Benchmark for tetragonal Fe2B (I4/mcm)

Thermal expansion at 300 K
- calculated, DFT (r2SCAN): 10.1 10⁻⁶/K
- calculated, r²SCAN, quasi-harmonic to first order: 9.6 10⁻⁶/K
- experiment: 7.85 10⁻⁶/K (CuAl2 type)
- experiment: 8 10⁻⁶/K (approximate, up to about 700 C)

Net moment
- calculated, RPBE: 1.31 μB/atom
- calculated, HSEsol: 1.69 μB/atom
- calculated, BEEF-vdW: 1.347 μB/atom
- calculated, DFT (PBE): 1.22 μB/atom
- calculated, DFT (PBEsol): 1.121 μB/atom
- calculated, hybrid DFT (HSE06): 1.807 μB/atom
- calculated, revTPSS: 1.27 μB/atom
- calculated, HSE06+D3: 1.66 μB/atom
- calculated, DFT (r2SCAN): 1.547 μB/atom
- calculated, DFT-LDA: 1.043 μB/atom
- calculated, MS2: 1.387 μB/atom
- calculated, vdW-DF3-opt2: 1.157 μB/atom
- calculated, PBE0: 1.667 μB/atom
- calculated, vdW-DF2: 1.257 μB/atom
- experiment: 1.27 μB (saturation moment per atom, 0 K, absolute saturation)
- experiment: 1.28 μB (saturation moment per atom, Al2Cu type, bulk magnetic measurements)

Formation energy
- calculated, RPA, on the r²SCAN structure: -0.24 eV/atom
- calculated, DFT (PBE): -0.313 eV/atom
- calculated, PBE0: -0.158 eV/atom
- calculated, DFT (r2SCAN): -0.243 eV/atom
- calculated, DFT (PBEsol): -0.363 eV/atom
- calculated, rev-vdW-DF2: -0.318 eV/atom
- calculated, LAK: -0.123 eV/atom
- calculated, hybrid DFT (HSE06): -0.158 eV/atom
- calculated, DFT-LDA: -0.315 eV/atom
- calculated, SevenNet-l3i5 (machine-learned potential): -0.378 eV/atom
- calculated, HSE06+D3: -0.196 eV/atom
- calculated, TM: -0.347 eV/atom
- calculated, PET-OMat (a learned potential that was trained on PBE), at its own relaxed structure and not DFT's: -0.307 eV/atom
- calculated, rVV10: -0.262 eV/atom
- experiment: -17 kcal/mol, or -0.246 eV/atom (formation enthalpy, 298 K)
- experiment: -66.9 kJ/mol, or -0.231 eV per atom (formation enthalpy, at 298 K)
- experiment: -71 kJ/mol, or -0.245 eV/atom (formation enthalpy)

Bulk modulus
- calculated, DFT (r2SCAN): 240 GPa
- experiment: 164 GPa
- experiment: 235 GPa (powder, X-ray diffraction in a diamond anvil cell)

Lattice constant a
- calculated, r²SCAN+D3: 5.071 Å
- calculated, revTPSS: 5.005 Å
- calculated, AM05: 4.98 Å
- calculated, DFT-LDA: 4.929 Å
- calculated, DFT (PBE): 5.049 Å
- calculated, vdW-DF-cx: 5.008 Å
- calculated, BEEF-vdW: 5.082 Å
- calculated, revPBE: 5.082 Å
- calculated, r²SCAN0: 5.266 Å
- calculated, hybrid DFT (HSE06): 5.201 Å
- calculated, DFT (PBEsol): 5.008 Å
- calculated, r²SCANh: 5.088 Å
- calculated, PBE0: 5.108 Å
- calculated, DFT (r2SCAN): 5.09 Å
- experiment: 5.109 Å (tetragonal)
- experiment: 5.11 Å (CuAl2 type)
- experiment: 5.078 Å (CuAl2 type)